Calculated properties

DFT (PBEsol) gives Bi₂FeO₆Ru (space group R3) (-3% biaxial strain parallel to (11-20), zero out-of-plane strain) a density of states within about 0.2 eV of the Fermi energy of 0.622 states/eV per atom and an average in-plane stress (tensile positive) of -2.185 GPa.
PBEsol with the coupling to phonons predicts that inverse perovskite CInTi₃ has an electronic heat capacity coefficient γel of 9.80 mJ/(mol K²).
DFT (PBEsol) gives L12 Ir₃Zr an E_form of -0.74 eV/atom.
hybrid DFT (HSE06) gives LiHB2O4 (space group P1) a calculated direct gap Eg^dir of 7.71 eV.
vdW-DF-cx predicts that BrCaSe (space group P2₁/c) has a calculated density of 4.40 g/cm3 and an E_hull (compound itself excluded from the hull) of 41 meV/atom.
DFT (r2SCAN) predicts that Cd₃Na (space group Pm-3m) has an electrical resistivity at 300 K of 10.4 uOhm cm.
BEEF-vdW predicts that 1H-CaAlSi (space group P-6m2) has a calculated density of 2.35 g/cm3 and a density of states at the Fermi level of 0.35 per eV per atom.
r2SCAN+U predicts that MnO₄S (space group C222₁) has an E_form of -1.79 eV/atom. In the lab, MnO4S (Cmcm) shows a formation enthalpy of -254.6 kcal/mol (298 K, evaluated from literature data).
PBE0@PBE gives the (100) surface of NaAuO2 (space group C2/m) (11.9 Å film) a valence band maximum below the vacuum level of 7.23 eV.
hybrid DFT (HSE06) gives CoMn₃O₈Tl (space group R-3m) a calculated electronic band gap of 2.78 eV.
DFT (r2SCAN) predicts that AsF₆Li (space group Fm-3m) has a high-frequency relative permittivity of 1.86, a lowest optical phonon frequency ω_opt(Γ) of -43 cm^-1 and a highest optical phonon frequency for q → 0 including the nonanalytic term of 747 cm^-1.
DFT (r2SCAN) gives BrOY (space group P4/nmm) a static relative permittivity of 12.6.
hybrid DFT (HSE06) gives HfLu₂O₅ (space group Cm) a calculated electronic band gap of 4.74 eV.
DFT (r2SCAN) gives BaIn₂P₂ (space group P6₃/mmc) a calculated density of 5.06 g/cm3, an E_hull (compound itself excluded from the hull) of -14 meV/atom and a cohesive energy Ec of 3.49 eV/atom.
hybrid DFT (HSE06) predicts that CaO₂Rb₂ (space group Ibam) has a calculated electronic band gap of 3.58 eV.
r2SCAN, averaged at 300 K gives AlNaS₂ (space group R-3m) an average hole effective mass of 1.18 m₀.
DFT (r2SCAN) gives AlCuYb (space group P-62m) an E_form of -0.39 eV/atom.
DFT (r2SCAN) gives Li2OsNbO6 (space group R3) a calculated electronic band gap of 0.99 eV.
r2SCAN+U predicts that Ca₄FeO₅ (space group R-3m) has an E_hull (compound itself excluded from the hull) of 27 meV/atom.
revTPSS predicts that L12 Al₃Zr has a calculated electronic band gap of 0.00 eV. Experimentally, Al3Zr (tetragonal, I4/mmm) has a band gap of 0 eV (a metal, no gap).
DFT (r2SCAN) gives Rb₂S₂Se₆Zr₅ (space group P-3m1) a magnetic moment per atom of 0.00 Bohr magnetons per atom.
r2SCAN+rVV10 gives Mg7Zr2S11 (space group C2/m) a magnetic moment per atom of 0.00 Bohr magnetons per atom.
DFT (r2SCAN) gives spinel Cd₂O₄Si a conduction-band effective mass of 0.30 m₀.
DFT (PBEsol) gives low quartz (O₂Si) (remark: without LO-TO splitting) a top zone-centre optical mode of 1140 cm^-1. In the lab, it shows a highest zone-centre phonon of 1157 cm⁻¹ (1.5 K, infrared reflectivity fit).
r2SCAN+rVV10 predicts that Hf3Ni3Sb4 (space group Cm) has a B0 of 113 GPa.
BLYP predicts that MoN₂Nb (space group P6₃/mmc) has a volume per atom of 11.0 A^3/atom.
PBEsol+D3 gives rutile O₂Sn (space group P4₂/mnm) (biaxially strained by -1% in the (001) plane) a softest optical mode frequency at q = 0 (negative if unstable) of -27.45 cm^-1.
r2SCAN+rVV10 predicts that O₅Rb₂Si₂ (space group P2₁/c) has a rigidity modulus of 13 GPa and a tensile modulus of 34 GPa. When O5Rb2Si2 (amorphous) is measured, the shear modulus is 13.9 GPa.
DFT (r2SCAN) gives PSbSn₂ (space group P4/nmm) (spin-restricted) a volume per atom of 26.3 A^3/atom.
r2SCAN+rVV10 gives BiTeF (space group R-3m) a calculated density of 7.43 g/cm3, an E_hull (compound itself excluded from the hull) of 83 meV/atom and a cohesive energy Ec of 3.23 eV/atom.
PBEsol+DMFT at 600 K with a fixed double counting gives Cl₂CuO₂Sr₂ (space group I4/mmm) (double counting: fixed, kelvin: 600) a percentage of magnetic-ion-derived states at the poorer edge of the DMFT gap Eg, reported as 0 if Eg is zero or set by a wide band of 0.0 %.
DFT (PBE) predicts that monoclinic CrF₃K (remark: doubtful) has a calculated electronic band gap of 0.40 eV.